crystal  space group  system  functional  remark  result  experiment
ordered MoGe$_{0.2}$Si$_{0.8}$  #123  -  r2SCAN  -  formation energy per atom 0.0 eV per atom  -
MnCd2Bi3S6  C2/m  -  PBEsol+DMFT  not the ground state  largest lasting magnetic moment of any d shell in the paramagnetic regime 2.998 Bohr magnetons; largest instantaneous d-shell magnetic moment 3.252 Bohr magnetons  -
zircon-type ZrSiO$_{4}$  -  phosphorus atom occupying a silicon lattice site  HSE06  some electrons of P_Si(-3) may be the host's own  total magnetisation (charge state -3) 0 Bohr magnetons  -
cadmium oxide (CdO)  #194  300 K  r2SCAN  -  frequency at 50% cumulative lattice thermal conductivity for 100 nm grains 70 cm⁻¹; frequency at 90% cumulative lattice thermal conductivity for 100 nm grains 150 cm⁻¹  -
C$_{5}$H$_{4}$Br$_{2}$OS$_{2}$  #15  at 3 GPa  GLLB-SC  -  theoretical lowest direct bandgap 3.315 eV  -
K$_{2}$Zr(BO$_{3}$)$_{2}$  #166  600 K  r2SCAN  -  κ-weighted median phonon group velocity for transport along the most conductive direction 2.4 km/s; median lifetime of heat-carrying phonons along the direction of highest thermal conductivity 1.1 ps  -
ScMgIr$_{2}$Ga$_{2}$  #164  -  r2SCAN  -  λ at the reflectance dip 460 nm; dip reflectivity R$_{dip}$ 48 %  -
Ta$_{2}$Pd$_{4}$Au$_{3}$  #12  -  MACE-MPA-0 (machine-learned potential)  without LO-TO splitting  highest-frequency Γ mode without LO–TO splitting 174 cm⁻¹  -
Ba3CaMg5Bi6  Cm  -  r2SCAN  -  formation energy per atom -0.8 eV per atom  -
LiSe$_{2}$  #14  -  PBEsol  without LO-TO splitting  highest-frequency Γ mode without LO–TO splitting 358 cm⁻¹  -
Rb3Y2ScSe6  C2/m  -  r2SCAN with spin–orbit coupling  -  valence-band spin-splitting energy 0.00 meV; spin-splitting coefficient α$_{VB}$ 0.00 eV Å; CB spin splitting 0.00 meV; spin-splitting parameter α of the conduction band 0.00 eV Å  -
RhNb$_{3}$(PO$_{4}$)$_{6}$  #146  -  r2SCAN shifted to the HSE06 gap  -  RI at 589 nm (polarization ⊥ c) 1.89; refractive index along the c axis at 589 nm 1.88  -
TaNi7  Fm-3m  -1.5% uniaxial strain along [110]  PBEsol  doubtful  DOS spin polarization near E$_{F}$ -16.08 %; maximum spin magnetic moment on a single atom 0.214 Bohr magnetons  -
WMoRu2  I4/mmm  -  PET-OMAD-S (machine-learned potential)  without LO-TO splitting  highest-frequency Γ mode without LO–TO splitting 220 cm⁻¹  -
TiSbSe$_{4}$  #12  -  r2SCAN+rVV10  -  magnitude of C$_{Q}$(Sb) 52.7 MHz; highest nuclear quadrupole resonance frequency of antimony 15.4 MHz  -
hexagonal K3Bi  P63/mmc  -  r2SCAN+rVV10, at 300 K with vibrations  -  phonon-corrected volume V at 300 K from the r2SCAN meta-GGA 45.22 Å³/atom  volume 45.17 Å³/atom (diffraction)
Rb$_{2}$SOF$_{4}$  #63  -  r2SCAN  -  m$_{e}$* along a 1.3 m₀; electron effective mass along c 5.9 m₀; b-axis electron effective mass 12 m₀  -
α-lithium iridate  #12  -  HSEsol  -  bulk modulus B 110 GPa  bulk modulus 106 GPa (single crystal, synchrotron single-crystal XRD to 3.8 GPa)
KNaPaTe3  P21/m  -  r2SCAN+rVV10  -  energy above the hull (EAH) 45 meV/atom; atomization energy per atom 3.92 eV per atom; ρ 5.34 g/cm3; ΔE$_{f}$ with SOC -1.173 eV per atom  -
Rb$_{2}$TlInO$_{4}$  #10  biaxially strained by +1% in the (010) plane  r2SCAN  -  energy relative to the unstrained structure 1.569 meV/atom; ⟨σ$_{∥}$⟩ (tension positive) 1.533 GPa  -
LaNiSi$_{2}$  #166  -  r2SCAN  -  in-plane ρλ product 15.02 10⁻¹⁶ Ω m²; bulk resistivity × MFP, c direction 18.63 10⁻¹⁶ Ω m²  -
Fe$_{12}$As$_{5}$  #155  -  r2SCAN  -  iron 3d occupation number per atom 6.7; centroid of the occupied Fe 3d PDOS (E$_{F}$ = 0) -2.90 eV; arsenic 4s occupation number per atom 1.7; centroid of the occupied As 4s PDOS (E$_{F}$ = 0) -12.55 eV; arsenic 4p occupation number per atom 4.0; centroid of the occupied As 4p PDOS (E$_{F}$ = 0) -5.06 eV  -
CsNaO8BrCl  R3m  -  PBEsol  doubtful  directionally averaged hole effective mass (harmonic mean) 5.838 m₀  -
C$_{4}$H$_{11}$NO$_{4}$  #29  -  r2SCAN+rVV10  -  carbon 2p occupation number per atom 2.7; occupied C 2p band center relative to the valence band maximum -5.08 eV; hydrogen 1s occupation number per atom 0.6; occupied H 1s band center relative to the valence band maximum -5.38 eV; oxygen 2p occupation number per atom 4.6; occupied O 2p band center relative to the valence band maximum -3.00 eV  -